Calculated properties

compound  space group  system  method  remark  result  measured
Ni-Cu compound NiCu  P-6m2  -  HSE03  -  electronic DOS in a window of about ±0.2 eV centered on the Fermi energy 0.536 states/eV per atom; average Fermi velocity 5.553 10⁵ m/s  -
Au-Ag-Zn-In compound AuAgZnIn  F-43m  -  HSE12  -  electronic DOS in a window of about ±0.2 eV centered on the Fermi energy 0.160 states/eV per atom; average Fermi velocity 18.25 10⁵ m/s; Hill shear modulus 14.16 GPa; modulus of elasticity (Hill average) 40.48 GPa; elastic constant C11 99.31 GPa; elastic constant C12 94.53 GPa  -
Zr-Pt-Pd compound Zr₂PtPd  Cmmm  -  SCAN  -  electronic DOS in a window of about ±0.2 eV centered on the Fermi energy 1.010 states/eV per atom; average Fermi velocity 4.443 10⁵ m/s  -
Ti-Au-Ga compound Ti₃Au₂Ga  P4/mmm  -  r2SCAN meta-GGA  -  electronic DOS in a window of about ±0.2 eV centered on the Fermi energy 1.001 states/eV per atom; isotropically averaged Drude plasma energy 5.054 eV; in-plane Drude plasma frequency 5.772 eV; direction-averaged ρλ 8.216 10⁻¹⁶ Ω m²; basal-plane ρλ 6.220 10⁻¹⁶ Ω m²; c-axis resistivity scaling figure of merit (ρ_0λ) 22.95 10⁻¹⁶ Ω m²  -
MgPt4PdSb  P4/mmm  +1.5% biaxial strain in the (001) plane, other dimensions held  r2SCAN meta-GGA  -  electronic DOS in a window of about ±0.2 eV centered on the Fermi energy 0.370 states/eV per atom; average of the two in-plane principal stresses (tension taken as positive) 5.501 GPa  -
CrRh₂Te₄ (chromium rhodium telluride)  C2/m  -  BEEF-vdW  -  electronic DOS in a window of about ±0.2 eV centered on the Fermi energy 0.628 states/eV per atom; spin polarization around the Fermi energy 0.66 %; maximum atom-resolved spin moment 2.955 Bohr magnetons  -
CaNbO₃ (calcium niobium oxide)  Pm-3m  constrained to the CaVO₃ lattice  optB88-vdW  -  electronic DOS in a window of about ±0.2 eV centered on the Fermi energy 0.198 states/eV per atom  -
MoSe2  R-3m  -  GFN1-xTB (tight binding)  doubtful: it relaxed to a cell whose proportions differ from the given one's by over 8%  electronic DOS in a window of about ±0.2 eV centered on the Fermi energy 0.632 states/eV per atom; average Fermi velocity 2.883 10⁵ m/s  -
AsGa₂N  R3m  -  HSE06 hybrid DFT  -  electronic DOS in a window of about ±0.2 eV centered on the Fermi energy 0.080 states/eV per atom  -
GeHf₄N₂P  P-6m2  -  HSE06 hybrid DFT  -  electronic DOS in a window of about ±0.2 eV centered on the Fermi energy 0.219 states/eV per atom  -
Nb3B4  Immm  +4.5% shear strain between [010] and [001]  DFT-LDA  -  electronic DOS in a window of about ±0.2 eV centered on the Fermi energy 0.306 states/eV per atom  -
PdPt₅B₂ (palladium platinum boride)  Immm  -  r2SCAN meta-GGA  -  electronic DOS in a window of about ±0.2 eV centered on the Fermi energy 0.484 states/eV per atom; Hill shear modulus 58.85 GPa; modulus of elasticity (Hill average) 163.2 GPa; Poisson's ratio (Voigt–Reuss–Hill average) 0.387; polycrystalline longitudinal sound velocity 4.332 km s⁻¹; polycrystalline transverse sound velocity 1.863 km s⁻¹  -
MoS₂Se₂Ta  Pmc2₁  freestanding sheet, 4 monolayers  SG4  -  electronic DOS in a window of about ±0.2 eV centered on the Fermi energy 0.520 states/eV per atom  -
AsIn₄NSb₂  P3m1  -  SCAN  -  electronic DOS in a window of about ±0.2 eV centered on the Fermi energy 0.197 states/eV per atom  -
Mn-Fe-Ga compound MnFe₂Ga  Fm-3m  -  GGA-PBEsol  not the ground state  electronic DOS in a window of about ±0.2 eV centered on the Fermi energy 0.420 states/eV per atom; average Fermi velocity 1.684 10⁵ m/s; spin polarization around the Fermi energy 75.41 %; maximum atom-resolved spin moment 2.320 Bohr magnetons  -
L21 GaNi₂Ta  -  -  LDA+SOC  -  electronic DOS in a window of about ±0.2 eV centered on the Fermi energy 0.564 states/eV per atom; average Fermi velocity 3.576 10⁵ m/s  -
Pt-Zn-Ag compound PtZnAg₂  P-6m2  constrained to the PtAuAg₂ lattice  SOGGA  -  electronic DOS in a window of about ±0.2 eV centered on the Fermi energy 0.366 states/eV per atom; isotropically averaged Drude plasma energy 6.879 eV; in-plane Drude plasma frequency 7.528 eV; intraband plasma energy for polarisation parallel to the c axis 5.351 eV; direction-averaged ρλ 9.692 10⁻¹⁶ Ω m²; basal-plane ρλ 8.111 10⁻¹⁶ Ω m²  -
La₄SSc₄Se  C2/m  constrained to the La₄Al₄SeS lattice  r2SCAN meta-GGA  -  electronic DOS in a window of about ±0.2 eV centered on the Fermi energy 1.182 states/eV per atom  -
B₄InP₅  R3m  -  DFT-LDA  -  electronic DOS in a window of about ±0.2 eV centered on the Fermi energy 0.187 states/eV per atom  -
L12 CrPt3  Pm-3m  -1.5% biaxial strain in the (001) plane  LAK  -  electronic DOS in a window of about ±0.2 eV centered on the Fermi energy 1.283 states/eV per atom; spin polarization around the Fermi energy 49.78 %; maximum atom-resolved spin moment 3.242 Bohr magnetons; ΔE vs. the undeformed cell 5.972 meV per atom; average of the two in-plane principal stresses (tension taken as positive) -4.397 GPa  unstrained CrPt3 (Pm-3m): ordered moment 2.88 μB (for Cr, polarized neutron diffraction)
Pd4AuCuSn4  Pm  +3.6% uniaxial strain along [010]  MS-B86bl  -  electronic DOS in a window of about ±0.2 eV centered on the Fermi energy 0.350 states/eV per atom  -
EuSrTi₂O₆ (europium strontium titanium oxide)  I-42m  -  GGA-PBEsol  -  electronic DOS in a window of about ±0.2 eV centered on the Fermi energy 1.069 states/eV per atom; spin polarization around the Fermi energy 86.95 %; maximum atom-resolved spin moment 6.431 Bohr magnetons  -
Mo₄N₃ (molybdenum nitride)  Cmmm  -  GGA-PBEsol  -  electronic DOS in a window of about ±0.2 eV centered on the Fermi energy 0.517 states/eV per atom; Hill shear modulus 160.3 GPa; modulus of elasticity (Hill average) 417.9 GPa; Poisson's ratio (Voigt–Reuss–Hill average) 0.304; polycrystalline longitudinal sound velocity 7.755 km s⁻¹; polycrystalline transverse sound velocity 4.117 km s⁻¹  -
Ta-Rh compound Ta₅Rh  Cmmm  +2% [100] uniaxial strain  r2SCAN meta-GGA  doubtful: the average over energy may be far from the value at the Fermi level itself, and can even change the other way  electronic DOS in a window of about ±0.2 eV centered on the Fermi energy 0.683 states/eV per atom  -